Calculated properties

At the r2SCANh level, Ge23O44(PO4) (C2) shows a crystal density of 4.20 g/cm³.
According to r2SCAN, LuInO3 (lutetium indium oxide) (Pnma) has an elastic modulus c44 of 51.3 GPa, an elastic modulus c55 of 67.6 GPa and an elastic modulus c66 of 76.9 GPa.
At the r2SCAN level, a random alloy of Ni0.5Pd0.5Si (Pnma) shows a ΔHf of -0.46 eV per atom.
According to rVV10, C21H12OTe2 (P2/c) (remark: doubtful: the cells may differ in a second way, such as a distortion that only some of them made, so their differences needn't come from the stated change) has a computed direct band gap of 0.636 eV.
According to r2SCAN+rVV10, K2Y2ZrSe6 (potassium yttrium zirconium selenide) (C2/m) has an elastic modulus c44 of 18.2 GPa, an elastic modulus c55 of 18.0 GPa, an elastic modulus c66 of 30.3 GPa, an elastic modulus c15 of -8.0 GPa, an elastic modulus c25 of 6.9 GPa and an elastic modulus c35 of -0.8 GPa.
According to PBEsol, with HSE06's band energies, BaHo2PdO5 (barium holmium palladium oxide) (P4/mbm) has a product of the electron mobility and the 3/2 power of the relative DOS effective mass of 32 cm²/(V s) and a mobility of electrons along the unique axis c of a uniaxial crystal of 3 cm²/(V s).
According to r2SCAN, Sm2O3 (samarium sesquioxide) (C2/m) has a mean atomic volume of 15.0 A^3/atom. As measured, it has a volume of 14.97 Å³/atom (diffraction).
At the HSE06 level, the As-In pair (As_N–In_Ga) in wurtzite gallium mononitride (P63mc) shows a (+1/0) donor level above the valence band of 0.50 eV and a (+1/0) donor level below the conduction band of 2.70 eV.
According to r2SCAN+U, a chemically disordered alloy of GdV0.5Ti0.5O3 (Pnma) has an average sphere-integrated spin moment magnitude per Gd atom of 6.82 μB, an average sphere-integrated spin moment magnitude per Ti atom of 0.26 μB and an average sphere-integrated spin moment magnitude per V atom of 1.90 μB.
According to r2SCAN+rVV10, Lu2MnSe4 (lutetium manganese selenide) (Fd-3m) has a Vzz(Lu) of 2.11 ×10²¹ V/m², a lutetium electric field gradient (EFG) asymmetry parameter of 0.01, an absolute value of the nuclear quadrupole coupling constant of lutetium of 178 MHz, a highest-frequency Lu NQR line of 38.1 MHz, a Vzz(Mn) of 0.007 ×10²¹ V/m² and a manganese electric field gradient (EFG) asymmetry parameter of 0.36.
According to r2SCAN with HSE06 band edges, Ce on the Sn site (Ce_Sn) in MgSn2O3 (magnesium tin oxide) (Pnma) (Wyckoff 4c, x = 0.36, y = 0.25, z = 0.83, in the chemical potential limit that most favors the defect) has a defect formation energy of the +2 charge state for EF at the valence band edge of 1.53 eV, a defect formation energy of the +1 charge state for EF at the valence band edge of 1.25 eV, a defect formation energy of the 0 charge state for EF at the valence band edge of 2.81 eV, a defect formation energy of the -1 charge state for EF at the valence band edge of 4.15 eV and a defect formation energy of the -2 charge state for EF at the valence band edge of 6.13 eV.
According to r2SCAN+rVV10, Cs2TlRuI6 (cesium thallium ruthenium iodide) (R-3) has a magnitude of ms(Ru) with SOC of 0.82 μB.
According to rVV10, SnBeSeTe (P63mc) has a lowest zone-center optical phonon frequency (negative if imaginary) of 13.47 1/cm.
According to r2SCAN, ScPd4Au5 intermetallic (P-1) has a closest Sc–Pd contact distance of 2.77 Å, a closest Pd–Au contact distance of 2.80 Å and a closest Au–Au contact distance of 2.84 Å.
At the r2SCAN+rVV10 level, PbO (plumbous oxide) (Pnma) shows a linear pressure coefficient of Eg of -67.3 meV/GPa, a computed volumetric deformation potential of the energy gap of 1.68 eV, a computed V(∂Eg^dir/∂V) of 3.02 eV and a modulus of hydrostatic compression of 25.0 GPa. As measured, PbO (massicot, Pbcm) has a bulk modulus of 22.7 GPa (single crystal, isothermal, single-crystal XRD compression).
According to r2SCAN, Bi3O3(AsO4) (R3m) has an effective hole mass parallel to the ab plane of 2.1 mₑ and a hole effective mass along the c axis of 2.2 mₑ.
At the HSE06 level, Cs3PtO4 (cesium platinum oxide) (I4/mmm) shows a computed minimum vertical gap between the valence and conduction bands of 2.08 eV.
According to r2SCAN+rVV10 with HSE06 band edges, a Hg self-interstitial (Hg_i) in MgHgSe2 (magnesium mercury selenide) (P-4m2) (remark: further charges may be stable) has a (+2/+1) double donor level above the valence band of 1.47 eV, a (+2/+1) double donor level below the conduction band of 0.04 eV, a (+1/0) donor level above the valence band of 1.48 eV and a (+1/0) donor level below the conduction band of 0.03 eV.
According to HSE06, Re on the Au site (Re_Au) (next to 10 Au and 2 Sn) in Au5Sn intermetallic (R32) (sublattice concentration 1/20) (remark: doubtful) has a substitutional energy of 2.91 eV.
At the r2SCAN level, CuAgIn4 (P4/mmm) shows a crystal density of 7.805 g/cm³, a mean distance to the closest neighbouring atom of 2.760 Å, an a-axis lattice constant of 4.523 Å, a c-axis lattice parameter of 6.559 Å and a mean Cu-site bond distance (CN = 8) of 2.742 Å.
At the r2SCAN level, Bi2Mo3O12 (Pba2) shows a magnetic moment per atom of 0.00 Bohr magnetons per atom.
According to r2SCAN with HSE06 band edges, a missing Se atom (V_Se) in Cu2ZnSiSe2S2 (C2) has a (+2/0) transition level above the valence band of 0.29 eV, a (+2/0) transition level below the conduction band of 1.76 eV, a (0/-1) acceptor level above the valence band of 1.16 eV, a (0/-1) acceptor level below the conduction band of 0.90 eV, a (-1/-2) double acceptor level above the valence band of 1.70 eV and a (-1/-2) double acceptor level below the conduction band of 0.36 eV.
According to r2SCAN, LaNiSiH (P4/nmm) has an average La Bader charge of 1.64 e, an average Ni Bader charge of -0.60 e, an average Si Bader charge of -0.35 e and an average H Bader charge of -0.70 e.
According to r2SCAN+SOC, the (11-20) surface of WB2 (R-3m) (4.5 Å film) has an electron work function of 5.03 eV.
According to r2SCAN with HSE06 band edges, Al on the Si site (Al_Si) in stannite CZSiS (I-42m) has a (0/-1) acceptor level above the valence band of 0.15 eV and a (0/-1) acceptor level below the conduction band of 2.39 eV.
According to r2SCAN+U, ZnMnIn2O6 (zinc manganese indium oxide) (R3) has an average manganese spin moment with its induced spin polarisation included of 3 μB.
At the r2SCAN level, GeSi4 (C2/m) shows a polycrystalline shear modulus in the Voigt-Reuss-Hill approximation of 67.13 GPa, a VRH Young's modulus of 162.1 GPa, a ν (Hill average) of 0.207, a HV (empirical estimate) of 10.14 GPa and a polycrystalline longitudinal sound velocity of 7.805 km/s. When Si0.8Ge0.2 (alloy, Fd-3m) is measured, the Young's modulus is 141 GPa (polycrystal, n-type, ball milled, spark plasma sintered, nanoindentation), the Poisson's ratio is 0.235 (polycrystal, n-type, ball milled and hot pressed) and the nanoindentation hardness is 13.7 GPa (polycrystal, n-type, ball milled, spark plasma sintered).
At the r2SCAN level, ScNi2Pt intermetallic (P4/mmm) shows a g(EF) of 0.59 per eV per atom.
At the r2SCAN level, Gd2ThMg intermetallic (P4/mmm) shows an absolute value of the nuclear quadrupole coupling constant of thorium of 206 MHz, a highest-frequency Th NQR line of 59.3 MHz, a Vzz(Mg) of 0.31 ×10²¹ V/m², a magnesium electric field gradient (EFG) asymmetry parameter of 0.49, an absolute value of the nuclear quadrupole coupling constant of magnesium of 1.48 MHz and a highest-frequency Mg NQR line of 0.425 MHz.
At the r2SCAN+rVV10 level, C14H10N4O6S (P-1) shows a closest C–H contact distance of 1.08 Å, a closest O–N contact distance of 1.23 Å, a closest C–N contact distance of 1.34 Å, a closest C–C contact distance of 1.36 Å and a closest C–S contact distance of 1.72 Å.
According to r2SCAN, Ga2In2AlN5 (gallium indium aluminum nitride) (R-3m) (lattice fixed to that of Sc2In2AlN5) has a lowest zone-center optical phonon frequency (negative if imaginary) of -115.5 1/cm.
At the HSE06 level, a missing Al atom (V_Al) in amorphous Al–Hf–O (25 at.% Al, 12.5 at.% Hf and 62.5 at.% O) (remark: this method failed its lab check; a learned potential made the glass) shows a standard deviation over sites of the -1/-2 transition level above the valence band edge of 0.21 eV, a standard deviation over sites of the -2/-3 transition level above the valence band edge of 0.25 eV and a standard deviation over sites of the -1/-3 transition level above the valence band edge of 0.18 eV.